Computed values

1. K3AuO2 (Ibam, No. 72), lattice fixed to that of K3AgO2: r2SCAN (remark: without LO-TO splitting) highest-frequency Γ mode without LO–TO splitting 487 cm⁻¹
2. Y2CuZnSb2O2 (P-4m2): MACE-MPA-0 (machine-learned potential) (remark: without LO-TO splitting) highest-frequency Γ mode without LO–TO splitting 456 cm⁻¹
3. Cu3PSe4 (Pmn21): r2SCAN (remark: without LO-TO splitting) highest-frequency Γ mode without LO–TO splitting 377 cm⁻¹
4. N2S3O2 (C2/c), at 8 GPa: rVV10 (remark: without LO-TO splitting) highest-frequency Γ mode without LO–TO splitting 1121 cm⁻¹
5. La3Ga5NbO14 (C2, No. 5): r2SCAN (remark: without LO-TO splitting) highest-frequency Γ mode without LO–TO splitting 746 cm⁻¹
6. ordered In0.5Al0.5Sb (Pmm2, No. 25): PET-OMAD-S (machine-learned potential) (remark: without LO-TO splitting) highest-frequency Γ mode without LO–TO splitting 315 cm⁻¹
7. C10H2Cl2O2S2 (P21/c, No. 14), at 6 GPa: rVV10 (remark: without LO-TO splitting) highest-frequency Γ mode without LO–TO splitting 3231 cm⁻¹
8. ZnHOF (Pmn21): r2SCAN+D3(BJ)-ATM (remark: without LO-TO splitting) highest-frequency Γ mode without LO–TO splitting 3534 cm⁻¹
9. NaScGeBr3Cl3 (P1, No. 1): r2SCAN (remark: without LO-TO splitting) highest-frequency Γ mode without LO–TO splitting 288 cm⁻¹
10. Ga2Te5 (digallium pentatelluride) (I4/m, No. 87): r2SCAN (remark: without LO-TO splitting) highest-frequency Γ mode without LO–TO splitting 233 cm⁻¹
11. InGa5PBi5 (P3m1): PET-MAD-S 1.6 (machine-learned potential) (remark: without LO-TO splitting) highest-frequency Γ mode without LO–TO splitting 322 cm⁻¹
12. Ir2S3 (iridium(III) sulfide) (R-3c, No. 167): r2SCAN (remark: without LO-TO splitting) highest-frequency Γ mode without LO–TO splitting 461 cm⁻¹
13. MgHgSe2 (P3m1): PBEsol (remark: without LO-TO splitting) highest-frequency Γ mode without LO–TO splitting 289 cm⁻¹
14. KSi (potassium silicide) (I41/acd, No. 142): r2SCAN (remark: without LO-TO splitting) highest-frequency Γ mode without LO–TO splitting 487 cm⁻¹
15. ZrCo3 (Pm-3m, No. 221): PBEsol (remark: without LO-TO splitting) highest-frequency Γ mode without LO–TO splitting 265 cm⁻¹
16. ZnTe (P6422), +1.5% uniaxial strain along [0001]: HSE06 (remark: without LO-TO splitting) highest-frequency Γ mode without LO–TO splitting 186 cm⁻¹; vs expt.: unstrained ZnTe (F-43m): highest zone-centre phonon 176.8 cm⁻¹ (inelastic neutron scattering at room temperature)
17. Tl2FeSe2 (Ibam, No. 72): PBEsol (remark: not the ground state; doubtful: it relaxed to a cell whose proportions differ from the given one's by over 8%; without LO-TO splitting) highest-frequency Γ mode without LO–TO splitting 254 cm⁻¹
18. NbSn2PtSe8 (P2/m, No. 10), lattice fixed to that of NbSn2PtS8: rVV10 (remark: without LO-TO splitting) highest-frequency Γ mode without LO–TO splitting 231 cm⁻¹
19. ordered In0.5Ga0.5As0.75Sb0.25 (P3m1, No. 156), biaxial ε_∥ = +0.5%, (0001) plane: PBEsol (remark: without LO-TO splitting) highest-frequency Γ mode without LO–TO splitting 244 cm⁻¹
20. TaAl (P-6m2): PBEsol (remark: without LO-TO splitting) highest-frequency Γ mode without LO–TO splitting 336 cm⁻¹
21. Hf2Sn (I4/mmm, No. 139): PBEsol (remark: without LO-TO splitting) highest-frequency Γ mode without LO–TO splitting 152 cm⁻¹
22. YTi2TaO8 (I-4m2, No. 119): PET-OMat-S+D3(BJ) (machine-learned potential) (remark: without LO-TO splitting) highest-frequency Γ mode without LO–TO splitting 884 cm⁻¹
23. Nb2ZnC (P63/mmc, No. 194), biaxial ε_∥ = -1%, (10-10) plane: PBEsol (remark: without LO-TO splitting) highest-frequency Γ mode without LO–TO splitting 684 cm⁻¹
24. Sr4Ti3O10 (I4/mmm), +1% biaxial strain in the (001) plane: r2SCAN (remark: without LO-TO splitting) highest-frequency Γ mode without LO–TO splitting 749 cm⁻¹